First-principles data

| formula | symmetry | system | lab value | functional | calculated band gap [eV] |
|---|---|---|---|---|---|
| PbTeI6 | R-3 | - | - | HSE06 hybrid DFT | 1.35 |
| IrRuSe4 | P2_1/c | - | - | DFT (PBEsol) | 0.00 |
| rock-salt silicon carbide | - | - | SiC (4H, P63mc): band gap = 3.2 eV (scanning tunnelling spectroscopy) | HSE06 hybrid DFT | 0.00 |
| 1T-HfSe2 | P-3m1 | - | band gap = 1.13 eV (CdI2 type, indirect, optical absorption) | HSE06@PBE | 1.03 |
| Al3AsSe2S | Amm2 | - | - | HSE06 hybrid DFT | 2.85 |
| magnesite (magnesium carbonate) | - | - | - | HSE06 hybrid DFT | 7.16 |
| CsCaSbSe4 | P2_1 | - | - | r2SCAN meta-GGA | 1.75 |
| ZnO (zinc(II) oxide) | F-43m | (111) plane strained biaxially by +2%, remaining dimensions unchanged | unstrained ZnO (zinc blende, F-43m): band gap = 3.27 eV | GW (G0W0 from PBE) | 1.51 |
| Ti3Rh5 | Pbam | - | - | r2SCAN meta-GGA | 0.00 |
| KCu3Se2 | C2/m | - | - | HSE06 hybrid DFT | 1.04 |
| Sr2ScTaO6 | C2/m | - | - | HSE06 hybrid DFT | 5.01 |
| Cs3TlF6 | P21/c | - | - | HSE06 hybrid DFT | 5.70 |
| La3Cu3Bi4 | I-43d | - | - | HSE06 hybrid DFT | 0.53 |
| zinc-blende indium(III) phosphide | F-43m | external pressure of 4 GPa | InP (zincblende, F-43m) at ambient pressure: band gap = 1.42 eV (0 K) | DFT (PBE) | 0.76 |
| L12-ordered Pt3Cu | - | - | - | DFT (PBE) | 0.00 |
| Na3VF6 (sodium hexafluorovanadate(III)) | P2_1/c | - | - | r²SCAN+U | 1.85 |
| Ir2Co3Ni | C2/m | - | - | DFT (PBEsol) | 0.00 |
| Ge5Si3 | R3m | - | - | B3LYP | 1.47 |
| CuAlP2Se6 | P31c | - | - | HSE06 hybrid DFT | 2.24 |
| fcc aluminum | - | external pressure of 6 GPa | Al (Fm-3m) at ambient pressure: band gap = 0 eV (a metal, no gap) | DFT (PBEsol) | 0.00 |
| NaPt2Se3 | R-3m | - | - | HSE06 hybrid DFT | 1.25 |
| MoPoO4(TeO3) | P3m1 | - | - | r²SCAN+D4 | 3.40 |
| LiMgZn3P3 | Cm | - | - | DD-r²SCANH with spin-orbit coupling | 2.04 |
| Hg3Te2I2 | I2_13 | - | Hg3Te2I2 (C2/c): band gap = 1.93 eV (direct) | HSE06+D3 | 2.37 |